{"compound": "Ni2In-type GeMnNi", "system": "(0001) facet, a half layer of Mn termination above NiGe", "method": "r²SCAN", "magnetic moment within the atomic spheres of the uppermost Mn atoms [Bohr magnetons]": 4.04}
{"compound": "cotunnite-type H2Sr", "space_group": "Pnma", "method": "vdW-DF3-opt2", "unit-cell edge length a [Å]": 6.287, "b-axis lattice constant [Å]": 3.815, "unit cell dimension c [Å]": 7.253, "measured": "a = 6.361, b = 3.857, c = 7.303 Å (293 K, diffraction, on the paper's own axes)"}
{"compound": "Ag5Ba2LaS6", "space_group": "C2/m", "method": "r2SCAN with spin–orbit coupling", "Seebeck coefficient α (undoped, direction of maximum σ, T = 900 K) [μV K⁻¹]": -528, "Seebeck coefficient S of the undoped material at 900 K along the axis of second-highest conductivity [μV K⁻¹]": -702}
{"compound": "F2NaS2", "space_group": "C2/m", "method": "PBEsol", "lowest zone-centre optic mode frequency (negative when imaginary) [1/cm]": -77.54}
{"compound": "BiPd3O6", "space_group": "Cmmm", "method": "r²SCAN", "G-modulus [GPa]": 59, "elastic modulus (E) [GPa]": 160}
{"compound": "Bi2O7Y2", "space_group": "Cm", "method": "r²SCAN", "remark": "has imaginary modes", "largest imaginary phonon frequency [1/cm]": -50, "maximum phonon wavenumber [1/cm]": 657, "maximum longitudinal phonon frequency at the Gamma point [1/cm]": 645}
{"compound": "In3MnNa4Se8", "space_group": "R-3m", "method": "r²SCAN", "nearest-neighbour bond length d(Mn–Se) [Å]": 2.67, "nearest-neighbour bond length d(In–Se) [Å]": 2.76, "nearest-neighbour bond length d(Na–Se) [Å]": 2.99}
{"compound": "LiSi2Th2", "space_group": "P4/mbm", "method": "r²SCAN", "cell volume per atom [A^3/atom]": 23.4}
{"compound": "F4MoN2", "space_group": "P-1", "method": "r2SCAN+U+rVV10", "stiffness coefficient c24 [GPa]": 0.0, "stiffness coefficient c25 [GPa]": -1.0, "stiffness coefficient c26 [GPa]": 1.4, "stiffness coefficient c34 [GPa]": -0.8, "stiffness coefficient c35 [GPa]": 0.3, "stiffness coefficient c36 [GPa]": -1.2}
{"compound": "BaLaNiO4", "space_group": "Cmcm", "method": "PET-OMAD-S (machine-learned potential)", "polycrystalline shear modulus in the Voigt-Reuss-Hill approximation [GPa]": 49.84, "Hill-averaged Young's modulus [GPa]": 132.2, "maximum zone-centre vibrational frequency of the computational cell [1/cm]": 534.1, "isotropic Poisson ratio (VRH)": 0.327, "isotropic aggregate V_P [km s⁻¹]": 5.274, "v_t (polycrystal) [km s⁻¹]": 2.676}
{"compound": "CrPS3", "space_group": "Pnma", "method": "r2SCAN+rVV10", "CBM effective mass [mₑ]": 0.47}
{"compound": "ordered Mg0.5Hg0.5Se", "space_group": "P3m1", "system": "F_Se defect, 1b site at fractional coordinates 1/3, 2/3, 0.11, optimal growth conditions for forming this defect", "method": "r2SCAN+rVV10 with HSE06 band edges", "remark": "further charges may be stable", "E_form at the VBM (q = +1) [eV]": 0.79, "E_form at the VBM (q = -1) [eV]": 2.89}